First-principles data

## ordered Sb2S0.5Te2.5, neutral sulfur on the antimony site (site 3 of 4) in a sheet, 20-site supercell, all Δμ = 0 relative to the elemental phases
PET-OMat-S (machine-learned potential) results
formation energy: 1.09 eV

## Ni2PdBi4 (space group C2/m)
r2SCAN results
formation energy: -0.07 eV per atom

## Gd4SiS3 (space group I4/mmm)
r2SCAN results
volume: 22.9 Å³ per atom

## LaRu2B6 (space group Immm)
r2SCAN results
states at the Fermi level: 0.33 per eV per atom

## Sn2Cd3Se3Te2 (space group R3m)
PET-OMat-S (machine-learned potential) results
remark: without LO-TO splitting
highest zone-center phonon frequency: 161 cm⁻¹

## Ba3Ir4Zn2 (space group C2/m)
r2SCAN results
magnetisation: 0.055 T
spin polarisation at Fermi level: -30 %

## TaMoPt2 (space group Pmm2)
r2SCAN results
theoretical band gap: 0.00 eV

## La3YSc4O12 (space group Pm)
r2SCAN results
theoretical least direct gap: 4.60 eV

## P2S7 (space group P2_1/c), chlorine incorporated on the sulfur sublattice, lattice site 4e (0.45, 0.1, 0.62), growth environment where the defect forms most readily
r²SCAN+rVV10 with HSE06 band edges results
formation energy with Fermi level at valence band top (charge +1): -0.37 eV
formation energy with Fermi level at valence band top (charge 0): 1.27 eV
formation energy with Fermi level at valence band top (charge -1): 3.01 eV

## tetragonal yttrium oxide fluoride
HSE06 results
theoretical least direct gap: 6.70 eV
theoretical band gap with spin-orbit coupling: 6.45 eV
lab value: YOF (R-3m): band gap 7.2 eV (powder)

## YOs2Al2B (space group P4/mmm)
BLYP results
density of states within about 0.2 eV of the Fermi level: 0.391 states/eV per atom

## SrPtIn2 (space group Cmcm), neutral vacant indium site, μ_In at the In-rich limit
r2SCAN results
formation energy: 1.57 eV